Calculated properties

We ran an estimate of Ce³⁺'s light (PBEsol ΔSCF and a learned potential's force constants, scaled to measurement) on LaYB2O6 in P-1 and found that its estimated Ce³⁺ 5d–4f photoluminescence (PL) energy is 3.31 eV.

We ran an estimate of Ce³⁺'s light (PBEsol ΔSCF and a learned potential's force constants, scaled to measurement) on GdSeI in No. 59 and found that its estimated Ce³⁺ 5d–4f photoluminescence (PL) energy is 2.80 eV.

We ran an estimate of Ce³⁺'s light (PBEsol ΔSCF and a learned potential's force constants, scaled to measurement) on CaZn(CO3)2 in No. 113 and found that its estimated Ce³⁺ 5d–4f photoluminescence (PL) energy is 3.07 eV.

When BaSr2Ca2Si2N6 in No. 15 is calculated with an estimate of Ce³⁺'s light (r²SCAN+U ΔSCF and a learned potential's force constants, scaled to measurement), the estimated Ce³⁺ 5d–4f photoluminescence (PL) energy is 0.89 eV.

We ran an estimate of Ce³⁺'s light (r²SCAN+U ΔSCF and a learned potential's force constants, scaled to measurement) on LiGdSi2N4 in No. 7 and found that its estimated Ce³⁺ 5d–4f photoluminescence (PL) energy is 2.53 eV.

We ran an estimate of Ce³⁺'s light (r²SCAN+U ΔSCF and a learned potential's force constants, scaled to measurement) on NaGdSi2N4 in No. 29 and found that its estimated Ce³⁺ 5d–4f photoluminescence (PL) energy is 2.09 eV.